Simulation summary

Crystal & Symmetry & System & measured & Functional & Remark & Result \\
\hline
NbP & #109 & - & highest zone-centre phonon 391 cm⁻¹ (single crystal, Raman at room temperature) & PBEsol & without LO-TO splitting & highest Γ-point phonon frequency 390 cm-1 \\
O$_2$V & #229 & - & O2V (P21/c): volume 9.79 Å³/atom (diffraction) & r2SCAN+U & - & V/N 27 Å^3/atom \\
Ge2TeI2 & R-3m & - & - & optB86b-vdW & - & calculated density 5.47 g/cm3; energy above the lowest-energy combination of other phases 20 meV per atom \\
Al$_3$AuIr$_5$Zr & #139 & - & - & r2SCAN & - & formation enthalpy -0.9 eV per atom \\
LaSBr & P21/c & (100) surface & - & r2SCAN+D4 & - & surface energy γ 0.4 J/m2 \\
CoI$_2$ & #137 & - & CoI2 (CdI2 type, P-3m1): formation enthalpy -0.304 eV/atom (298 K) & r2SCAN+rVV10 & - & formation enthalpy -0.3 eV per atom \\
rock-salt LaSe & Fm-3m & - & volume 27.60 Å³/atom (diffraction) & PBEsol, at 300 K with vibrations & - & mean atomic volume at T = 300 K from the PBEsol functional with lattice vibrations 27.52 Å^3/atom \\
CuLiO$_6$Ru$_2$ & #71 & element: Li & - & PET-OMat, harmonic (on a structure that the potential relaxed and DFT didn't) & - & lowest Γ-point optical phonon frequency from a machine-learned potential (negative if imaginary) -169 cm-1; ML-potential frequency of the top Gamma-point phonon excluding the LO shift 619 cm-1; lowest vibrational wavenumber among modes that double the unit cell (machine-learned force field, negative when imaginary) -167 cm-1; most negative phonon frequency (MLIP, 0 if no imaginary modes) -169 cm-1; phonon ω$_{max}$ (MLIP) 634 cm-1 \\